DFT results

Task: estimate the HSE result for the (112̄0) facet of GaAlPSb (space group P3m1) (8.2 Å thick film).
Answer: theoretical minimum direct band gap 1.932 eV

Experimentally, MgO2 (Pa-3) has an optical gap of 4.41 eV (nanostructure, UV-Vis absorption).
Task: estimate the HSE06@PBE result for MgO₂ (space group Pa3̄) (-0.5% equibiaxial strain in (110)).
Answer: theoretical minimum direct band gap 6.716 eV

Measurements on BP (F-43m) find a smallest direct gap of 4.25 eV (film, photo- and electroreflectance).
Q: What does WC give for zinc-blende BP (-1.5% equibiaxial strain in (001))?
A: The theoretical minimum direct band gap is 3.295 eV.

Task: estimate the HSEsol result for GeC (space group R3̄m).
Answer: theoretical minimum direct band gap 2.568 eV

Task: estimate the GW (G0W0 from PBEsol) result for cubic K₃Bi (space group Fm3̄m).
Answer: theoretical minimum direct band gap 0.737 eV

Measurements on MgO (magnesia, Fm-3m) find a band gap of 7.8 eV.
Q: What does GW (G0W0 from PBEsol) give for B4 MgO?
A: The theoretical minimum direct band gap is 5.686 eV.

Task: estimate the PBE0 result for hexagonal LiIO₃.
Answer: theoretical minimum direct band gap 5.689 eV

Task: estimate the rSCAN result for GaAlSb₂ (space group P4̄m2) (+2.4% biaxial strain parallel to (001), zero out-of-plane strain).
Answer: theoretical minimum direct band gap 0.498 eV

Q: What does MS2 give for Mg₂TiSiO₆ (space group R3)?
A: The theoretical minimum direct band gap is 3.926 eV.

Q: What does HSE06@PBE give for AgNCO (space group R3m)?
A: The theoretical minimum direct band gap is 3.370 eV.

Task: estimate the GLLB-SC result for a 2D slab of SnSSe (bilayer, 180° twist, Se on top of S).
Answer: theoretical minimum direct band gap 1.950 eV

In experiments on unstrained BAs (zinc blende, F-43m), the smallest direct gap is 4.12 eV (300 K, spectroscopic ellipsometry).
Task: estimate the PBE0@PBE result for cubic BAs (space group F4̄3m) (-1.2% equibiaxial strain in (110)).
Answer: theoretical minimum direct band gap 4.597 eV